DFT results

Compound, Space group, Case, Functional, Remark, Result, measured
stannite copper zinc tin sulphide, -, +2.25% uniaxial strain along [100], AM05, doubtful: the gap is so narrow that the bands may be crossed or inverted, computed minimum direct band gap 0.034 eV, -
stannite CZGeSe, I4̄2m, -, HSE06, doubtful, computed largest energy gap near the Fermi level 0.846 eV, "Cu2ZnGeSe4 (I-4): band gap = 1.38 eV (powder, diffuse reflectance)"
Fdd2 Ba₃P₄(110)/Fm3̄m CrN(100), -, -, r²SCAN+rVV10 with HSE06 band edges, -, Ev(Ba₃P₄) - Ev(CrN) 0.62 eV; Ec(Ba₃P₄) - Ec(CrN) 0.07 eV, -
Au₂CdO₄, I4₁/amd, -, r²SCAN+U, -, computed lowest direct bandgap 1.81 eV, -
CuScHfSe4, Imma, -, HSE06+SOC, -, ni at 300 K 6.3e+14 cm^-3; ni at 600 K 2e+17 cm^-3; ni at 900 K 2e+18 cm^-3, -
C17H10Br2F2N6, P21/m, -, HSE06, -, computed E_gap 3.56 eV, -
Mg₂BaSb₂, P3̄m1, Sb interstitial, r²SCAN+rVV10 with HSE06 band edges, -, unpaired electron count at charge +3 0.00; unpaired electron count at charge +2 1; unpaired electron count at charge +1 0.00; unpaired electron count at charge 0 1, -
InRhDy, P6̄2m, -, r2SCAN, -, In 5p PDOS per atom integrated over occupied states 2.1; centroid of the occupied In 5p PDOS (EF = 0) -2.64 eV, -
Pt₂PdCo₃, Amm2, spins alternating (010) planes, vdW-DF2, -, DOS within ~0.4 eV of EF 1.452 states/eV per atom; largest local magnetic moment (spin contribution) 1.793 μB, -
Cu₆La₂Si₃, P6̄2m, -, r2SCAN, -, cell volume per atom 17.2 A^3/atom, -
neptunium(IV) chloride, I4₁/amd, -, r²SCAN+rVV10, -, m*_DOS (electrons) 6.4 m₀; NC (300 K) 4e+20 cm^-3; energy separation to the next conduction band of the same spin 0.02 eV; ΔE from CBM to opposite-spin CBM 0.86 eV; mh* 8.0 m₀; density of states effective mass of holes 7.2 m₀, -
DyCu3Ga2, P6/mmm, -, r2SCAN, -, interband ε2 at 0.5 eV 88; interband ε2 at 0.75 eV 41; interband ε2 at 1 eV 22; interband ε2 at 1.25 eV 16; interband ε2 at 1.5 eV 18; interband ε2 at 2 eV 14, -
NbTaMnO₆, P4₂nm, -, HSE06, -, maximum magnitude of the atomic-sphere moment μ(Mn) 4.20 μB, -
"non-crystalline ZrO₂-HfO₂-Y₂O₃-TiO₂ (17.4 mol% HfO₂, 12 mol% TiO₂ and 8.7 mol% Y₂O₃, balance ZrO₂)", -, -, r2SCAN, a learned potential made the glass, static k value 24.079, -
RhV₈, R3̄, -, r2SCAN, -, formation energy from the elements -0.19 eV per atom, -
Pm3̄m TbHg(100)/Pnna GeAsSe(001) stack, -, -, r²SCAN+rVV10 with HSE06 band edges, this method failed a lab check: a barrier's change between two metals on one substrate; 4f levels left out, Schottky barrier Φn 1.42 eV; Schottky barrier Φp 0.85 eV, -
Ta₄CaO₁₁, P6₃22, -, HSE06, -, "HSE06 lattice thermal conductivity in the a direction at 300 K from the phonon BTE 1.82 W m-1 K-1; HSE06-BTE κl ∥ b at 300 K 1.82 W m-1 K-1; component of the lattice thermal conductivity tensor along c at 300 K (DFT-HSE06, BTE) 2.99 W m-1 K-1; Λ at κ_cum/κL = 0.5 (HSE06 phonon BTE, 300 K) 14.5 nm; κL,avg (300 K, isotopically pure, BTE, HSE06) 2.24 W m-1 K-1; τ_4ph⁻¹/τ_tot⁻¹ for heat-carrying phonons at T = 300 K (HSE06, Boltzmann equation) 16.7 %", -
ottemannite ditin trisulfide, Pnma, -1.5% biaxial strain in the (001) plane, r²SCAN+rVV10, -, frequency of the lowest Γ-point optical mode (negative values denote imaginary frequencies) 34.46 cm⁻¹, -
Ag₂BaBS₄, I4̄2m, -, r2SCAN, -, interband ε2 at 3 eV 0.61; interband ε2 at 5 eV 6.8, -
LaAu5S4, P-1, -, HSE06, -, computed E_gap 1.62 eV, -
DyAuIn, P-62m, -, r2SCAN, "metallic, and in good metals electrons carry most of the heat", "κe (Wiedemann–Franz, 300 K) 18 W m-1 K-1; ratio of bulk to shear moduli (K/G) 2.32; longitudinal speed of sound 3.59 km/s; transverse speed of sound 1.88 km/s; average elastic wave velocity vm 2.10 km/s; Debye temperature θD 221 K; minimum lattice thermal conductivity κ_min 0.51 W m-1 K-1", -
Pnma YScO3(100) on P2/c GdTaO4(001), -, -, r²SCAN+rVV10 with HSE06 band edges, 4f levels left out, Ev(YScO₃) - Ev(GdTaO₄) 0.76 eV; Ec(YScO₃) - Ec(GdTaO₄) 1.46 eV, -
LuKPo₂, P6₃/mmc, -, PET-MAD-S 1.6 (machine-learned potential), -, bulk modulus K 30 GPa, -
Fe6Al2B, P-62m, "(10-10) surface, ending in Fe over Al", r2SCAN, -, directionally averaged tensile surface stress 2.3 N/m, -
Ir₂Sr, P6₃/mmc, -, r2SCAN, -, volume-normalised absorption cross-section of a small spherical particle in water over 400–700 nm 14 μm²/μm³; volume-normalised absorption cross-section of a small spherical particle in water over 700–1350 nm 3.8 μm²/μm³, -
Y2NiIr, Amm2, -, r2SCAN, -, Vzz(Ni) 3.04 ×10²¹ V/m²; η of the EFG at Ni 0.82; modulus of the nickel nuclear quadrupole coupling e²Qq/h 11.9 MHz; highest-frequency Ni NQR line 6.58 MHz, -
HfP2S6, Fdd2, electrons, r²SCAN+SOC, -, thermopower S with 1e+18 carriers/cm³ at 300 K -627 μV K⁻¹; thermopower S with 1e+19 carriers/cm³ at 300 K -430 μV K⁻¹; thermopower S with 1e+20 carriers/cm³ at 300 K -238 μV K⁻¹; thermopower S with 1e+21 carriers/cm³ at 300 K -79 μV K⁻¹, -
PdSe₂O₅, C2/c, -, HSE06+D3, -, formation energy from the elements -0.65 eV per atom, -
TaWSi4, P4/mmm, "(110) surface, 9.1 Å film", r²SCAN+SOC, -, WF 4.23 eV, -
ordered Ba₀.₅Sr₀.₅CuSeF, P4mm, interstitial H, r²SCAN with HSE06 band edges, -, full width at half maximum of the emission band at 300 K for hole capture at charge -1 0.37 eV, -
In₄AuPdBa₂, Amm2, -, r2SCAN, -, width of the photon-energy range with hyperbolic dispersion 0.00 eV; average interband contribution to Im(ε) in the 800–2500 nm range 30, -
LuTaO4, I-4m2, -, HSE06, -, cell volume per atom 14.3 A^3/atom, LuTaO4 (P2/c): volume = 11.92 Å³/atom (diffraction)